r2SCAN predicts that the Ba-Mg-Au compound Ba12MgAu6 in No. 204 has a volume of 43.3 Å³/atom.

HSE06 predicts that a (100)-oriented surface of Mg-Pd-Al compound Mg4PdAl in No. 97 (film 16.8 angstroms in thickness) has a density of states within about 0.2 eV of the Fermi level of 0.378 states/eV per atom.

r2SCAN+U gives Sr2FeO3Cl in No. 129 (temperature: 300 K) a median speed (heat carriers along the best direction) of 2.3 km/s and a median lifetime (heat carriers along the best direction) of 6.6 ps.

SOGGA gives the Zr-Au-Zn compound Zr2AuZn in No. 123 a density of states within about 0.4 eV of the Fermi level of 0.965 states/eV per atom.

PBEsol predicts that Ba2TlTaO6 (barium thallium tantalum oxide) in No. 225 has a static dielectric constant of 57.5.

optB88-vdW predicts that Ca2Fe4B4ON in No. 65 has a density of states within about 0.4 eV of the Fermi level of 0.445 states/eV per atom, a spin polarisation near the Fermi level of -36.51 % and a largest spin moment on one atom of 1.354 μB.

r2SCAN gives the Ru-Rh-Ga compound RuRh5Ga6 in No. 71 a volume of 13.5 Å³/atom.

r2SCAN predicts that ordered Hf0.2Zr0.8Zn in No. 123 has an elastic constant (C11) of 155 GPa, an elastic constant (C12) of 97.5 GPa, an elastic constant (C13) of 98.2 GPa, an elastic constant (C33) of 155 GPa, an elastic constant (C44) of 80.4 GPa and an elastic constant (C66) of 80.3 GPa.

r2SCAN predicts that the Y-Ir-Ga compound Y3Ir2Ga2 in No. 57 has a plasma frequency of 2.29 eV, a rms Fermi velocity of 2.83 ×10⁵ m/s, a resistivity times mean free path of 29.4 ×10⁻¹⁶ Ω m², a lowest plasma frequency of 1.79 eV, a highest plasma frequency of 2.97 eV and a resistivity times mean free path along best axis of 19.8 ×10⁻¹⁶ Ω m².

r2SCAN gives the Pt-Zn-Al compound Pt6ZnAl in No. 123 a permittivity at 633 nm (ε1) of 5.6 and a permittivity at 633 nm (ε2) of 28.

r2SCAN gives Pd8AlSe2 (palladium aluminum selenide) in No. 12 an interband ε2 (3 eV) of 12 and an interband ε2 (5 eV) of 5.9.

r2SCAN gives the La-Y-Ni compound LaY2Ni in No. 63 a site moments (La) of 0.09 μB, a site moments (Y) of 0.11 μB and a site moments (Ni) of 0.04 μB.

r2SCAN gives Hf2V3Pt in R-3m a states at the Fermi level per eV per atom of its element (Hf 5d) of 0.39, a states at the Fermi level per eV per atom of its element (V 3d) of 1.13 and a states at the Fermi level per eV per atom of its element (Pt 5d) of 0.29.

r2SCAN gives BaMg2FeH8 (barium magnesium iron hydride) in No. 164 (temperature: 300 K) a cubic forces at classical thermal displacements percent of harmonic of 19.

rev-vdW-DF2 predicts that MgMnCl4 (magnesium manganese chloride) in No. 10 has a bulk modulus of 24 GPa.

r2SCAN gives MgMn5Se6 (magnesium manganese selenide) in No. 12 (temperature: 300 K) a lattice thermal conductivity of 3.2 W/(m K), an isotopically pure lattice thermal conductivity of 3.2 W/(m K), a lattice thermal conductivity in 100 nm grains of 2.2 W/(m K), a lattice thermal diffusivity of 1.6 mm²/s, an isochoric heat capacity of 1.99 MJ/(m³ K) and a heat capacity weighted anharmonic linewidth percent of frequency of 3.7.

r2SCAN predicts that the Sc-Zr-In compound Sc2Zr5In in No. 38 has an electrons per atom (filled shells, In 5p) of 2.6 and a band centre from the Fermi level (filled shells, In 5p) of -2.11 eV.

r2SCAN gives a (100)-oriented surface of V2P (vanadium phosphide) in No. 62 (a half-occupied layer of P termination above V) a work function of 4.50 eV.

r2SCAN+rVV10 predicts that cubic SrPd2 (111) on top of fcc Cu (111), coincidence cell 2 has a work of separation of 2.19 J/m², a shortest distance across of 2.45 Å and a contact potential of -1.99 eV.

r2SCAN gives the neutral Ba vacancy in Ba3SiO5 in No. 140 (Ba-rich environment, lattice site 8h, frac. coords 0.18 0.68 0) a formation energy of 6.62 eV.

PET-OMat-S (machine-learned potential) predicts that Ti8Mo2NiPd in I4/mmm has a lowest optical phonon at the zone centre (negative if imaginary) of 50.92 cm⁻¹.

HISS gives InNiGaF6 in P312 a calculated band gap of 5.07 eV.

r2SCAN gives the Mg-Ir-Zn-Sn compound MgIr4Zn2Sn in No. 123 an electrons per atom (filled shells, Sn 5p) of 2.9 and a band centre from the Fermi level (filled shells, Sn 5p) of -4.89 eV.

r2SCAN+rVV10 predicts that the (31-40) surface of Ba3ZnTe2S3 in P63/m has a surface energy of 0.45 J/m2.

r2SCAN predicts that monazite-type SmPO4 has an elastic constant (C44) of 62.6 GPa, an elastic constant (C55) of 57.5 GPa, an elastic constant (C66) of 58.2 GPa, an elastic constant (C15) of 1.4 GPa, an elastic constant (C25) of -19.5 GPa and an elastic constant (C35) of -15.2 GPa.

r2SCAN gives Tl4AgBr3I2 in No. 12 a hole mass (harmonic mean over directions) of 0.980 m_e.

Experiment gives Ni3Al (Pm-3m) an ordered moment of 0.075 μB (cubic Cu3Au type (L1_2), for Ni, magnetisation). LDA gives L12 Ni3Al a spin moment of Ni of 0.17 μB.

HSE06 gives a sheet of Fe2Ga2S5 (iron gallium sulfide) in No. 194 (layer count 2) (remark: not the ground state; doubtful) a surface electron affinity of 3.56 eV.

r2SCAN predicts that the La-Cu-Zn compound La2Cu4Zn5 in No. 69 has a plasma frequency of 3.92 eV, a rms Fermi velocity of 4.88 ×10⁵ m/s, a resistivity times mean free path of 16.5 ×10⁻¹⁶ Ω m², a lowest plasma frequency of 3.45 eV, a highest plasma frequency of 4.18 eV and a resistivity times mean free path along best axis of 14.9 ×10⁻¹⁶ Ω m².

r2SCAN gives Na3CePu2S6 (sodium cerium plutonium sulfide) in No. 12 a volume of 24.2 Å³/atom.

r2SCAN predicts that Ba6Ga3O in P21 has a formation energy of -0.80 eV/atom.

r2SCAN+rVV10 predicts that Cmcm NbB(010) on R-3m RbLuS2(0001) (remark: this method failed a lab check: work of separation) has a work of separation of 0.25 J/m².